With HSE06, we obtain for Pb2BiMgTiNbO9 [P3c1] a computed E_gap of 4.14 eV.
With r²SCAN+rVV10, we obtain for Zn2SnSb2 [I4cm] a computed E_gap of 0.00 eV.
Calculations on CaNiO3 [P63mc] with evGW0@r²SCAN yield a computed E_gap of 3.53 eV.
In experiments on Cu2ZnSiTe4 (I-42m), the band gap is 1.47 eV (stannite, 300 K, direct). With M11-L, we obtain for stannite Cu2ZnSiTe4 [I-42m] a computed E_gap of 0.80 eV.
With CAM-B3LYP, we obtain for MgNaP [P4/nmm] a computed E_gap of 5.22 eV.
Calculations on CsLiCrO4 [P21/c] with r2SCAN yield a computed E_gap of 3.35 eV.
With PBEsol+DMFT, we obtain for ZrCrV4C2 [Amm2] (1 + 1 superlattice) a computed E_gap of 0.00 eV.
Measurements on MnPt (P4/mmm) find a band gap of 0 eV (metallic, no gap). Calculations on L10 platinum manganese with r2SCAN yield a computed E_gap of 0.00 eV.
Calculations on N9Nb7 [P3121] with r2SCAN yield a computed E_gap of 0.00 eV.
With N12-SX, we obtain for Mg2Cd3S4Se [R3m] a computed E_gap of 2.28 eV.
With HSE06, we obtain for Pd3SSe4Te [P3m1] a computed E_gap of 0.00 eV.
Calculations on CaGeSi [R-3m] with HSE06 yield a computed E_gap of 0.00 eV.
With DD-r²SCANH with spin-orbit coupling, we obtain for Cs5AsS4F2 [Amm2] a computed E_gap of 4.82 eV.
Calculations on Pr2Pt2O7 [Fd-3m] with HSE06 (remark: 4f levels left out) yield a computed E_gap of 2.60 eV.
With r2SCAN, we obtain for DyPbPd [P-62m] (remark: 4f levels left out) a computed E_gap of 0.00 eV.
With r2SCAN, we obtain for Cr3Ni12In [P4/mmm] a computed E_gap of 0.00 eV.
As measured, unstrained Pd (Fm-3m) has a band gap of 0 eV (a metal, no gap). With HSE06, we obtain for palladium (Pd) [Fm-3m] (+1.6% biaxial strain in the (110) plane, other dimensions held) a computed E_gap of 0.00 eV.
Calculations on ordered CsPbI0.5Cl2.5 [Amm2] with r²SCAN+rVV10 yield a computed E_gap of 2.41 eV.
With GW (G₀W₀@r²SCAN), we obtain for BGaP2 [P3m1] (+1.6% biaxial strain in the (11-20) plane) a computed E_gap of 0.92 eV.
With HSE12, we obtain for SnSi2 [I-4m2] (at 4 GPa) a computed E_gap of 0.93 eV.
With r²SCAN+rVV10, we obtain for AgSe4Te [P2/c] a computed E_gap of 0.00 eV.
With HSE06, we obtain for Ge2MgTm2 [P4/mbm] (remark: 4f levels left out) a computed E_gap of 0.00 eV.
In experiments on BiSCl (Pnma), the band gap is 1.89 eV (experimental value quoted from Springer Materials). With B3LYP, we obtain for demicheleite-(Cl) (bismuth sulfochloride) (on the r2SCAN+rVV10 structure) (remark: it relaxed far from the starting structure) a computed E_gap of 2.98 eV.
Calculations on TaAg8 [I4/mmm] (at 4 GPa) with r2SCAN yield a computed E_gap of 0.00 eV.